First-principles data

RuP4H4 [C2221], start: r²SCAN by G₀W₀@r²SCAN -> smallest direct quasiparticle gap from G0W0 on top of r2SCAN 2.57 eV, lowest direct bandgap relative to the fundamental bandgap (one-shot GW from r2SCAN) 0.11 eV
Ga4AlPAs4 [I-4m2], (100) surface, 4.0 Å film by PBE+D3 -> surface electron affinity (EA) 3.56 eV
Ga5AlP6 [Cm, monoclinic] by r2SCAN meta-GGA -> calculated band gap E_g 1.93 eV
SrYS2 [Fd-3m, cubic] by r2SCAN meta-GGA -> density ρ 4.20 g/cm^3, decomposition energy (negative if stable) 31 meV/atom, electronic DOS g(E_F) 0.37 per eV per atom
ZrNbCAs [P-3m1, trigonal] by r²SCAN, from the Fermi surface -> directionally averaged Drude plasma energy 3.12 eV
SrHgSn2O6 [Pmc21] by r2SCAN meta-GGA -> volume 12.9 A^3/atom
Mn2CrWO6 [P1, triclinic] by r²SCAN+U -> magnetic moment per atom 0.00 μB/atom
Sc2ZrNi2 [R-3, rhombohedral] by r2SCAN meta-GGA -> density ρ 5.49 g/cm^3, cohesion energy 4.94 eV per atom, electronic DOS g(E_F) 1.18 per eV per atom
c-BN, under an applied pressure of 2 GPa by GW (G₀W₀@PBE) -> calculated direct band gap 11.09 eV [expt.: BN (hexagonal (h-BN), P63/mmc): smallest direct gap = 6.45 eV (film, doped, 300 K, photocurrent excitation spectroscopy)]
TiTaCN [P4/mmm], on the lattice of TiHfCN by r2SCAN meta-GGA -> basal-plane ρλ 7.394 10⁻¹⁶ Ω m², ρλ figure of merit for c-axis transport 7.240 10⁻¹⁶ Ω m²
NaPaKr2Cl6 [P312, trigonal] by r²SCAN+rVV10 -> ΔH_f -1.75 eV per atom
rock salt GaTe by isotropic Eliashberg theory in PBEsol -> T_c (isotropic Migdal–Eliashberg) 1.9 K